With DFT-r2SCAN, we obtain for BiCdO$_{2}$Cl (space group P2$_{1}$/m) a volume of 19.0 Å³/atom. Experimentally, it has a volume of 18.65 Å³/atom (293 K, diffraction).

With DFT-r2SCAN, we obtain for Fe2CuGe2 (space group Pmma) a volume of 13.5 Å³/atom. In experiments on it, the volume is 13.39 Å³/atom (diffraction).